First-principles data

orthorhombic CaGe₂O₅, H interstitial (Hᵢ), in the growth that favours it most
functional: r2SCAN with HSE06 band edges
formation energy with the Fermi level at midgap: 0.49 eV

Sr2PdCu3Ge4 (space group P-4m2)
functional: DFT (r2SCAN)
B0: 82 GPa

Fe₂AlGe (space group Pm3̄m)
functional: DFT (r2SCAN)
ε2 at 3 eV excluding the intraband (Drude) term: 10
ε2 at 5 eV excluding the intraband (Drude) term: 9.8

Hf₃Co₄Zn (space group R3̄m)
functional: DFT (r2SCAN)
remark: metallic, and in good metals electrons carry most of the heat
ratio of bulk modulus to shear modulus: 2.01
longitudinal sound velocity vL: 4.72 km/s
transverse speed of sound: 2.58 km/s
mean sound velocity vm: 2.88 km/s
T_Debye: 351 K
minimum lattice thermal conductivity κ_min: 0.92 W/m·K

SrAcNpN₄ (space group I4mm)
functional: r2SCAN shifted to the HSE06 gap
long-wavelength index of refraction: 2.96
high-frequency relative permittivity: 8.75
n(589 nm): 3.59
zero-frequency electronic birefringence Δn(0): 0.045
birefringence value (Δn) at λ = 589 nm: 0.355
optical absorption edge at 1 μm⁻¹ (direct transitions only): 1.71 eV

ZrNiAs (space group P6₃/mmc)
functional: DFT (r2SCAN)
shortest Ni–As bond length: 2.33 Å
shortest Zr–Ni bond length: 2.66 Å
shortest Zr–As bond length: 2.81 Å

C₁₆H₁₂Cl₂HgN₄O₂ (space group P1̄)
functional: r2SCAN+rVV10
B0: 14 GPa

AgPdSbS₃ (space group P2₁2₁2₁)
functional: DFT (r2SCAN)
formation energy per atom: -0.33 eV/atom

KErSnI6 (space group P312)
functional: r2SCAN+rVV10
number of 5p electrons per iodine atom in filled states: 5.4
I 5p-band center vs. VBM (occupied states): -1.79 eV

BiInS₃ (space group P2₁/m), mobile electrons
functional: r2SCAN+SOC
remark: The undoped crystal's own electrons and holes change the coefficient by 10 μV/K or more up to 10¹⁸ per cm³ at 900 K, and the second set's often at heavier doping and lower temperature too. Those values hang on the gap, and on giving electrons and holes the same relaxation time. r2SCAN usually makes a gap too narrow. HSE06 gives these bands a gap of 1.39 eV
maximum S²σ/τ at 300 K: 3.4 ×10¹⁰ W/(m K² s)
maximum S²σ/τ at 600 K: 9.3 ×10¹⁰ W/(m K² s)
maximum S²σ/τ at 900 K: 14 ×10¹⁰ W/(m K² s)

ZrSeS₂ (space group P2₁/m), (001) surface, terminated by 2 S over Zr, from the bulk band edges
functional: r2SCAN+rVV10
surface electron affinity χ: 4.72 eV

orthorhombic PtSi(011)/tetragonal AgLaOS(001) interface
functional: r2SCAN+rVV10 with HSE06 band edges
remark: this method failed a lab check: a barrier's change between two metals on one substrate
n-type SBH: 1.58 eV
p-type SBH: 0.81 eV

LiAgPtF6 (space group P-31c)
functional: r2SCAN shifted to the HSE06 gap
long-wavelength index of refraction: 1.75
high-frequency relative permittivity: 3.07
n(589 nm): 1.82
zero-frequency electronic birefringence Δn(0): 0.017
birefringence value (Δn) at λ = 589 nm: 0.033
Abbe no.: 12

Mg₂InRu₃Ir₃Sn₃ (space group Imm2)
functional: DFT (PBEsol)
B0: 192 GPa

Ni₃Sb (space group Pm3̄m)
functional: DFT (r2SCAN)
average volume per atom: 12.6 A^3/atom
expt.: Ni3Sb (Pmmn): volume 13.02 Å³/atom (diffraction)

La₂Co (space group R3̄m)
functional: DFT (r2SCAN)
CIELAB lightness L*: 80
CIELAB a*: -2
CIE b*: 0.00
chroma C*: 2